DFT results

| Formula | Space group | System | Theory | Remark | Result | experiment |
|---|---|---|---|---|---|---|
| CrGeO3 | P-31m, #162 | temperature: 300 | HSE06 | without scattering by spins | largest eigenvalue of the κ_l tensor at 300 K (HSE06 + BTE) 66.37 W m⁻¹ K⁻¹; average lattice thermal conductivity without isotope scattering at 300 K from the Boltzmann transport equation using HSE06 57.52 W m⁻¹ K⁻¹; lattice thermal conductivity along the a axis at 300 K from the Boltzmann transport equation with HSE06 66.37 W m⁻¹ K⁻¹; b-axis lattice thermal conductivity at 300 K (HSE06, phonon BTE) 66.37 W m⁻¹ K⁻¹; component of the lattice thermal conductivity tensor along c at 300 K (DFT-HSE06, BTE) 33.19 W m⁻¹ K⁻¹ | - |
| w-boron nitride | - | temperature: 300 | HSE06 | - | largest eigenvalue of the κ_l tensor at 300 K (HSE06 + BTE) 793.32 W m⁻¹ K⁻¹; average lattice thermal conductivity without isotope scattering at 300 K from the Boltzmann transport equation using HSE06 1472.42 W m⁻¹ K⁻¹; relative weight of the four-phonon channel in the scattering of phonons that carry heat, from HSE06-based Boltzmann transport at 300 K 0.5 %; cutoff MFP giving half of the total lattice thermal conductivity at 300 K by the BTE with the HSE06 hybrid functional 342.7 nm; lattice thermal conductivity along the a axis at 300 K from the Boltzmann transport equation with HSE06 793.32 W m⁻¹ K⁻¹; b-axis lattice thermal conductivity at 300 K (HSE06, phonon BTE) 793.32 W m⁻¹ K⁻¹ | BN (h-BN, P63/mmc): thermal conductivity 390 W/(m K) (in the basal plane, 298 K) |
| Cr4Al | R-3m, #166 | temperature: 300 | HSE06 | without scattering by spins | largest eigenvalue of the κ_l tensor at 300 K (HSE06 + BTE) 40.77 W m⁻¹ K⁻¹; average lattice thermal conductivity without isotope scattering at 300 K from the Boltzmann transport equation using HSE06 46.08 W m⁻¹ K⁻¹; lattice thermal conductivity along the a axis at 300 K from the Boltzmann transport equation with HSE06 40.77 W m⁻¹ K⁻¹; b-axis lattice thermal conductivity at 300 K (HSE06, phonon BTE) 40.77 W m⁻¹ K⁻¹; component of the lattice thermal conductivity tensor along c at 300 K (DFT-HSE06, BTE) 39.87 W m⁻¹ K⁻¹ | - |
| lithium calcium silicate | I-42m, #121 | temperature: 300 | HSE06 | - | largest eigenvalue of the κ_l tensor at 300 K (HSE06 + BTE) 7.40 W m⁻¹ K⁻¹; average lattice thermal conductivity without isotope scattering at 300 K from the Boltzmann transport equation using HSE06 6.63 W m⁻¹ K⁻¹; relative weight of the four-phonon channel in the scattering of phonons that carry heat, from HSE06-based Boltzmann transport at 300 K 13.3 %; cutoff MFP giving half of the total lattice thermal conductivity at 300 K by the BTE with the HSE06 hybrid functional 18.5 nm; lattice thermal conductivity along the a axis at 300 K from the Boltzmann transport equation with HSE06 7.40 W m⁻¹ K⁻¹; b-axis lattice thermal conductivity at 300 K (HSE06, phonon BTE) 7.40 W m⁻¹ K⁻¹ | - |
| gallium(II) sulfide | Pnnm, #58 | temperature: 300 | HSE06 | - | largest eigenvalue of the κ_l tensor at 300 K (HSE06 + BTE) 13.24 W m⁻¹ K⁻¹; average lattice thermal conductivity without isotope scattering at 300 K from the Boltzmann transport equation using HSE06 11.00 W m⁻¹ K⁻¹; relative weight of the four-phonon channel in the scattering of phonons that carry heat, from HSE06-based Boltzmann transport at 300 K 6.8 %; cutoff MFP giving half of the total lattice thermal conductivity at 300 K by the BTE with the HSE06 hybrid functional 111.7 nm; lattice thermal conductivity along the a axis at 300 K from the Boltzmann transport equation with HSE06 6.59 W m⁻¹ K⁻¹; b-axis lattice thermal conductivity at 300 K (HSE06, phonon BTE) 12.86 W m⁻¹ K⁻¹ | GaS (P63/mmc): thermal conductivity 10 W/(m K) (single crystal, in the basal plane, 295 K, steady-state heat flow) |
| La3YO6 | Ia-3, #206 | temperature: 300 | HSE06 | - | largest eigenvalue of the κ_l tensor at 300 K (HSE06 + BTE) 6.23 W m⁻¹ K⁻¹; average lattice thermal conductivity without isotope scattering at 300 K from the Boltzmann transport equation using HSE06 6.23 W m⁻¹ K⁻¹; relative weight of the four-phonon channel in the scattering of phonons that carry heat, from HSE06-based Boltzmann transport at 300 K 2.5 %; cutoff MFP giving half of the total lattice thermal conductivity at 300 K by the BTE with the HSE06 hybrid functional 81.4 nm; lattice thermal conductivity along the a axis at 300 K from the Boltzmann transport equation with HSE06 6.23 W m⁻¹ K⁻¹; b-axis lattice thermal conductivity at 300 K (HSE06, phonon BTE) 6.23 W m⁻¹ K⁻¹ | - |
| K2NaInSb2 | Cmce | - | HSE06 | - | largest eigenvalue of the κ_l tensor at 300 K (HSE06 + BTE) 1.49 W m⁻¹ K⁻¹ | - |